With r2SCAN+rVV10, we obtain for the Bi2OS2(001)/InAs(100) interface a work of separation per unit area of 0.37 J m-2 and a minimum distance across the interface d_min of 2.84 Å.
Calculations on ZnSnF6 (space group #148) (-3% biaxial strain in the (0001) plane) with HSE06+BSE yield a ground-state direct-exciton binding energy of 1.169 eV and a refractive index n at 589 nm with electron-hole interaction of 1.568.
With r2SCAN+rVV10, we obtain for AuInSe2 (space group #121) (at 300 K) a lattice thermal conductivity along the a axis within a single 100 nm grain of 2.3 W m-1 K-1, a κL ∥ b (within one 100 nm grain) of 2.3 W m-1 K-1 and a single-grain lattice thermal conductivity κl (c axis, 100 nm grain) of 0.57 W m-1 K-1.
With r2SCAN+rVV10, we obtain for Ba3Sb2P (space group #189) (at 300 K) a lattice thermal conductivity κL of 1.9 W m-1 K-1, an isotope-pure lattice thermal conductivity (LTC) of 1.9 W m-1 K-1, a lattice thermal conductivity of a polycrystal with 100 nm grains of 1.3 W m-1 K-1, a lattice thermal diffusivity (D_lat) of 1.8 mm²/s, a CV/V of 1.03 MJ/(m³ K) and a heat-capacity-weighted anharmonic linewidth (% of frequency) of 2.1.
With r²SCAN, we obtain for Ta4GeC2P (space group #187) an imaginary part of the interband dielectric function at 3 eV of 16 and an imaginary part of the interband dielectric function at 5 eV of 11.
Calculations on the V_Tm^{×} defect in Tm3FeSi3 (space group #12) (site 4i at 0.25 0 0.23, Tm-rich) with r²SCAN yield an E_form of 3.5 eV.
With PBEsol with spin–orbit coupling, we obtain for SrPtAs (space group #194) a plasma frequency along the a axis of 5.6 eV and a c-axis plasma frequency of 1.1 eV.
With r²SCAN, we obtain for PuIr3B2 (space group #191) a theoretical band gap including spin-orbit coupling of 0.00 eV.
Calculations on LiHgPS4 (space group #82) with r²SCAN yield an electric field gradient Vzz at Li of 0.02 ×10²¹ V/m², a lithium electric field gradient (EFG) asymmetry parameter of 0.00, a magnitude of e²qQ/h at the Li site of 0.020 MHz, a maximum lithium nuclear quadrupole resonance (NQR) frequency of 0.010 MHz, an electric field gradient Vzz at P of 0.31 ×10²¹ V/m² and a phosphorus electric field gradient (EFG) asymmetry parameter of 0.00.
Calculations on In3Al3As4P2 (space group #8) (at 0.5 GPa) with r²SCAN yield a direction-averaged hole mass mh (harmonic mean) of 0.256 m_0.
Calculations on La2Pt4B (space group #11) with r²SCAN yield an electric field gradient Vzz at B of -0.74 ×10²¹ V/m², a boron electric field gradient (EFG) asymmetry parameter of 0.87, a magnitude of e²qQ/h at the B site of 0.726 MHz and a maximum boron nuclear quadrupole resonance (NQR) frequency of 0.406 MHz.
Calculations on MgZnS2 (space group #33) with the study of doping limits (r2SCAN, against HSE06's band edges) yield a p-type dopability limit above the valence band edge of 0.12 eV and an n-type Fermi-level limit below EC of 0.28 eV.
Calculations on LiInSiO4 (space group #62) with r²SCAN yield an electric field gradient Vzz at Li of -0.065 ×10²¹ V/m², a lithium electric field gradient (EFG) asymmetry parameter of 0.56, a magnitude of e²qQ/h at the Li site of 0.063 MHz, a maximum lithium nuclear quadrupole resonance (NQR) frequency of 0.033 MHz, an electric field gradient Vzz at In of 7.67 ×10²¹ V/m² and an indium electric field gradient (EFG) asymmetry parameter of 0.56.
With r²SCAN, we obtain for Y6AmO12 (space group #148) an electric field gradient Vzz at Y of -11.2 ×10²¹ V/m² and an yttrium electric field gradient (EFG) asymmetry parameter of 0.37.
With HSE06, we obtain for GdFeO3 perovskite a ΔHf of -2.7 eV atom⁻¹. In the lab, it shows a formation enthalpy of -2.83 eV/atom (compiled experimental thermochemistry).
With GGA-PBEsol, we obtain for Fe3PdNi12 (space group P4/mmm) (+4.5% shear strain between [001] and [110]) a theoretical Eg of 0.0 eV.
Calculations on AgPb2Br5 (space group #15) (at 2 GPa) with r²SCAN yield a distance from lead to the furthest atom in its first coordination sphere of 3.401 Å and a relative volume change of -5.497 %.
Calculations on 1L-InSe contacted by Ni(111) with r2SCAN+rVV10 yield an ideal work of separation (unrelaxed) of 1.035 J m-2, a vertical separation dz at the interface of 2.226 Å, a work function Φ of the contact of 5.036 eV and a sheet-induced vacuum level shift of -0.512 eV.
Calculations on BaCaGeS4(10-1) (space group #11) (terminated by Ca over 3 S) with r2SCAN+rVV10 yield a surface energy σ of 0.4 J m-2.
Calculations on CaPd2Al3 (space group #63) with r²SCAN yield a mean atomic volume of 18 A^3/atom. Measurements on CaPd2Al3 (P6/mmm) find a volume of 17.88 Å³/atom (293 K, diffraction).
Calculations on ZnSiAs2 (space group #160) (at 1.5 GPa) with HSE06 yield a mean atomic volume of 22 A^3/atom.
Calculations on WNi9Sb2 (space group P4/mmm) with r²SCAN yield a net spin moment μS from a spin-orbit calculation of 1.62 μB per formula unit.
With r²SCAN, we obtain for PdPt6Sb2 (space group #71) a worst-axis resistivity scaling figure of merit ρ0 × λ of 28.8 ×10⁻¹⁶ Ω m².
Calculations on AuInSn (space group #131) with LDA yield a frequency of the lowest Γ-point optical mode (negative values denote imaginary frequencies) of 49.98 cm^-1.